First-principles data

1. Cu2InBSe4 in I-42m: r2SCANh calculated least direct gap 0.76 eV, calculated band gap with spin-orbit coupling 0.70 eV, density 5.81 g/cm³, energy above competing phases 27 meV/atom
2. BeGeSb2 in I-42d: HSE06 calculated least direct gap 0.93 eV
3. Ba2(OH)2BrCl in P3m1: HSE06 calculated least direct gap 5.88 eV, calculated band gap with spin-orbit coupling 5.80 eV
4. GaTiSbO6 in P42nm: HSE06 calculated least direct gap 3.43 eV, calculated band gap with spin-orbit coupling 3.43 eV
5. AgMg2F5 in Cmcm: HSE06 calculated least direct gap 4.34 eV, calculated band gap with spin-orbit coupling 4.28 eV
6. C14H18Cl2N6O6Pd in P-1: HSE06 calculated least direct gap 3.38 eV, calculated band gap with spin-orbit coupling 3.27 eV
7. silicon monotelluride in Pnma: HSE06+D3 calculated least direct gap 0.36 eV, calculated band gap with spin-orbit coupling 0.24 eV, density 5.15 g/cm³, energy above competing phases 225 meV/atom; vs expt.: SiTe (amorphous): optical gap 1.24 eV (mobility edge to mobility edge transition, pump-probe reflectivity)
8. KAgPuSeS2 in P21/m: HSE06 calculated least direct gap 0.49 eV
9. trigonal tellurium in P3121, cell and ions relaxed in r2SCAN+rVV10: DD-r2SCANH calculated least direct gap 0.46 eV; vs expt.: band gap 0.33 eV
10. ThI2Cl2 in C2/m: HSE06 calculated least direct gap 3.74 eV, calculated band gap with spin-orbit coupling 3.47 eV, calculated least direct gap with spin-orbit coupling 3.50 eV
11. EuCdGeSe4 in Ama2, cell and ions relaxed in r2SCAN+rVV10: HISS calculated least direct gap 2.13 eV; vs expt.: band gap 2.25 eV
12. Cu2MgO4 in Fd-3m: HSE06 calculated least direct gap 2.47 eV
13. KInSe2 in C2/c: HSE06 calculated least direct gap 2.50 eV; vs expt.: KInSe2 (C2/c): band gap 2.71 eV (film, UV/visible spectroscopy)
14. InF4 in C2/m: HSE06 calculated least direct gap 6.51 eV, calculated band gap with spin-orbit coupling 6.49 eV
15. Sr2U3S8 in C2/m: HSE06 calculated least direct gap 2.08 eV
16. TlFe2SnO6 in P1: HSE06 calculated least direct gap 0.39 eV
17. K2PaTe3 in C2/m: HSE06 calculated least direct gap 2.58 eV
18. Rb2Pu3AsO12 in P1: HSE06 calculated least direct gap 2.18 eV
19. monoclinic lithium hexafluorotitanate(III): HSE06 calculated least direct gap 3.45 eV
20. K3AuSe13 in P2/c: HSE06 calculated least direct gap 1.50 eV, calculated band gap with spin-orbit coupling 1.38 eV, calculated least direct gap with spin-orbit coupling 1.51 eV
21. Er3BeCrS7 in P63: HSE06 (remark: 4f levels left out) calculated least direct gap 2.11 eV
22. lithium bismuthate in R-3: HSE06 calculated least direct gap 3.09 eV, calculated band gap with spin-orbit coupling 2.92 eV, density 7.01 g/cm³, energy above competing phases 62 meV/atom; vs expt.: LiBiO3 (Pccn): optical gap 1.63 eV (diffuse reflectance), optical gap 1.7 eV (diffuse reflectance)
23. RbBeAs in C2/m: HSE06 calculated least direct gap 2.27 eV, calculated band gap with spin-orbit coupling 2.25 eV
24. K3Ho3US8 in R-3m: HSE06 (remark: 4f levels left out) calculated least direct gap 2.78 eV